DFT results

We ran r²SCAN+rVV10 with HSE06 band edges on Mo(110) on Ca-ended CaZrO3(010) (orthorhombic perovskite structure) and found that its electron Schottky barrier is 1.34 eV.
We ran BEEF-vdW on BaCaHg2Al2 in P-3m1 and found that its lowest ω_opt(Γ) (< 0 if imaginary) is 53.83 cm^-1.
We ran r²SCAN+rVV10 on WSe4Cl in P-1 and found that its mean atoms-in-molecules (AIM) basin volume for W is 13.3 Å3, its mean atoms-in-molecules (AIM) basin volume for Se is 25.8 Å3 and its mean atoms-in-molecules (AIM) basin volume for Cl is 28.3 Å3.
When InV6Se8 in P-3 is calculated with DFT (r2SCAN), the elastic shear modulus is 40 GPa and the Young modulus is 97 GPa.
We ran r²SCAN+rVV10 on C2H10Cl4N2Zn in P212121 and found that its mean atomic volume is 12 Å³ per atom. In experiments on it, the volume is 12.64 Å³/atom (298 K, diffraction).
We ran r²SCAN+rVV10 on the 119Sn Mössbauer spectrum of Cs2CdSnSe4 in I-42m and found that its δ(Sn) relative to CaSnO3 or SnO2 is 1.54 mm/s, its Mössbauer quadrupole splitting of tin is 0.33 mm/s, its principal EFG component V_zz at the Sn site is -3.96 ×10²¹ V/m² and its Sn quadrupolar asymmetry parameter η_Q is 0.00.
When CsPdI2Br6 in C2 is calculated with r²SCAN+rVV10, the principal EFG component V_zz at the Cs site is -8.74 ×10²¹ V/m², the Cs quadrupolar asymmetry parameter η_Q is 0.01, the abs(C_Q) for Cs is 0.725 MHz, the position of the highest-frequency peak in the cesium NQR spectrum is 0.155 MHz, the principal EFG component V_zz at the I site is 163 ×10²¹ V/m² and the I quadrupolar asymmetry parameter η_Q is 0.05.
We ran DFT-PBEsol on Mg3Cd2ZnTe6 in P-4m2 (+1.5% axial strain in the [001] direction) and found that its total energy per atom referenced to zero strain is 0.546 meV per atom and its axial stress under uniaxial loading (tensile positive) is 0.389 GPa.
We ran r²SCAN+rVV10 on F-43m SiGe(110) on Pbam Pb3O4(100) and found that its interfacial work of separation is 2.25 J/m^2, its closest atomic contact across the interface is 1.61 Å and its interface dipole (ID) is -0.05 eV.
When CaPuBr6 in R-3 is calculated with r²SCAN+rVV10, the magnetization is 0.18 T.
When cubic Co2MnSi(111)/trigonal CaMg2As2(0001) is calculated with r²SCAN+rVV10, the closest atomic contact across the interface is 2.34 Å and the interface dipole (ID) is 1.03 eV.
We ran r²SCAN+rVV10 on CrH16C8O2Br2 in P-1 and found that its mean atomic volume is 9 Å³ per atom. Measurements on it find a volume of 9.59 Å³/atom (203 K, diffraction).
We ran hybrid DFT (HSE06) on a neutral V_{Rb} center (site 2 of 2) in Rb2LaBiSe4 in P2/m (32-atom supercell, referenced to the pure elements) (remark: doubtful: it includes the strain energy of another functional's geometry) and found that its energy of formation is 3.6 eV.
When VCo3S4 in P-43m is calculated with DFT-PBEsol, the lowest ω_opt(Γ) (< 0 if imaginary) is 116.8 cm^-1.
We ran DFT (r2SCAN) on Y3Rh2Au in P4/mmm and found that its elastic shear modulus is 32.9 GPa, its Young modulus is 89.5 GPa, its Poisson's ratio (μ) is 0.36, its density ρ is 8.82 g/cc, its bulk modulus under hydrostatic loading is 107 GPa and its universal anisotropy factor A_U is 0.04.
When the Li3RhAl4 (116) surface in I4/mmm is calculated with DFT (r2SCAN), the surface energy γ is 1.1 J/m^2.